composition & method & unit cell volume [Å³] \\
\hline
Ca4Al6O12(SO4) (ye'elimite cubic, I-43m, Z = 2) & experiment & 780 \\
V (cI2, Im-3m, 2 atoms per cell) & experiment & 28 \\
RhAl (CsCl type, Pm-3m, 2 atoms per cell) & experiment & 27 \\
CsV4Se8ClO24 (I4, 76 atoms per cell, 100 K, diffraction) & experiment & 1160 \\
K4MnAs2S8 (P2/c, 60 atoms per cell, 293 K, diffraction) & experiment & 1600 \\
InSb (F-43m, Z = 4, single crystal) & experiment & 275 \\
PdCoO2 (delafossite 3R, R-3m, hexagonal axes, 12 atoms per cell, hexagonal setting, powder X-ray diffraction) & experiment & 123 \\
Ba2GdSbO6 (Fm-3m, Z = 4, 295 K, powder X-ray Rietveld refinement) & experiment & 609 \\
UNiSn (F-43m, Z = 4, diffraction) & experiment & 263 \\
CaO2N6H4 (P21/c, Z = 4, diffraction) & experiment & 536 \\
V (bcc, Im-3m, 2 atoms per cell, 298 K, X-ray diffraction) & experiment & 28 \\
Tm (P63/mmc, 2 atoms per cell, 293 K) & experiment & 60 \\
ThS (cubic, Fm-3m, Z = 4) & experiment & 184 \\
SrCeI4 (C2/c, 24 atoms per cell, diffraction) & experiment & 918 \\
CaB6 (CaB6 type, Pm-3m, Z = 1, X-ray diffraction) & experiment & 71 \\
Mg2TiO4 (cubic inverse spinel, Fd-3m, Z = 8, powder, 300 K, synchrotron X-ray diffraction) & experiment & 603 \\
SrB6 (cubic, Pm-3m, 7 atoms per cell) & experiment & 74 \\
YbSnRh (P-62m, Z = 3, diffraction) & experiment & 180 \\
Tb4CdNi (F-43m, Z = 16, Guinier powder X-ray diffraction) & experiment & 2480 \\
AgC6O5N3H6 (P-1, 42 atoms per cell, 173 K, diffraction) & experiment & 416 \\
NdMnSbO (P4/nmm, 8 atoms per cell, quoted from Nientiedt et al. 1997) & experiment & 164 \\
K2Sn2O3 (rhombohedral, R-3m, hexagonal axes, 21 atoms per cell, X-ray diffraction) & experiment & 447 \\
LaPd2P2 (I4/mmm, 10 atoms per cell) & experiment & 173 \\
SiC (3C, F-43m, 8 atoms per cell, 300 K) & experiment & 83 \\
U (Cmcm, 4 atoms per cell, 300 K) & experiment & 83 \\
C15H14BrNO4 (P1, Z = 1, 150 K, diffraction) & experiment & 342 \\
Ce(Sb3Ru)4 (Im-3, 34 atoms per cell) & experiment & 797 \\
Cu3Sn (Cmcm, 64 atoms per cell, 293 K, diffraction) & experiment & 914 \\
V4Ag2O11 (C2/m, 34 atoms per cell, diffraction) & experiment & 412 \\
Ba3Ge4 (P42/mnm, Z = 4, diffraction) & experiment & 894 \\
KFeF3 (Pm-3m, 5 atoms per cell, diffraction) & experiment & 70 \\
PrMn2Si2 (I4/mmm, 10 atoms per cell, diffraction) & experiment & 170 \\